Calculated properties

Compound & Space group & System & Method & Remark & Result & lab value \\
\hline
SrMg2N2 & P-3m1, #164 & - & PBEsol & - & hole mass (harmonic mean over directions) 0.471 m_e & - \\
Pd2ZnAs & Cmcm, #63 & - & r2SCAN & - & volume 15.6 Å³ per atom & - \\
TiAg2In & Fm-3m & - & LDA & - & lowest optical phonon at the zone centre (negative if imaginary) 116.0 cm⁻¹ & - \\
ordered Ge0.5Si0.5O2 & I-4, #82 & - & RPBE & - & mean electron mass 0.56 electron masses & - \\
half-Heusler ZrCoSb & - & - & PBEsol & - & lowest optical phonon at the zone centre (negative if imaginary) 207.9 cm⁻¹; mean lattice thermal conductivity at 300 K 23.75 W/(m K); mean lattice thermal conductivity at 300 K with a single isotope of each element 25.00 W/(m K) & thermal conductivity 12.6 W/(m K) (half-Heusler, polycrystal, 323 K, lattice part) \\
antifluorite Li2S & Fm-3m & at 15 GPa & GLLB-SC & - & theoretical smallest direct gap 7.211 eV & - \\
YCu4Al8 & I4/mmm, #139 & - & r2SCAN & - & volume 15.0 Å³ per atom & - \\
BP, doped with 10^18.2 cm⁻³ Be, grown at 1100 °C with anion share 0.45 & - & - & VASP (PBEsol with hybrid band edges) & in holes, at the solubility limit & log10 of the doping limit per cm³ 18.71 & - \\
ordered Hf0.5Ti0.5VO4 & Cmm2, #35 & +2.4% axial strain along [100] at fixed cross-section & PBE & - & net moment 0.17 μB per atom & - \\
ThCoAsH2 & P-6m2, #187 & - & r²SCAN+rVV10 & - & net moment 0.00 μB per atom & - \\
Na7CdBC57 & P1 & - & r2SCAN & - & volume 11.2 Å³ per atom & - \\
Zr2Zn & I4/mmm & - & time-dependent LDA & - & main peak of electron energy loss by TDDFT 15.9 eV & - \\
HgZnBe2Te4 & I-4 & - & r²SCAN, of the electrons alone, at long wavelengths & - & birefringence 0.107; refractive index 2.897 & - \\
AgAlS2 & Pmc21 & - & HSE06 & - & theoretical least direct gap 2.85 eV; density 3.86 g/cm³; energy above competing phases 18 meV/atom & AgAlS2 (I-42d): band gap 3.13 eV (single crystal, room-temperature gap); AgAlS2 (chalcopyrite, I-42d): density 3.94 g/cm³ \\
CsHg3SbO6 & R-3, #148 & - & HSE06 & - & theoretical band gap 3.37 eV & - \\
Ti2Ni5Pt & Cmcm & - & PBEsol, Reuss's bound at 300 K & - & Reuss bulk modulus at 300 K by PBEsol 215 GPa & - \\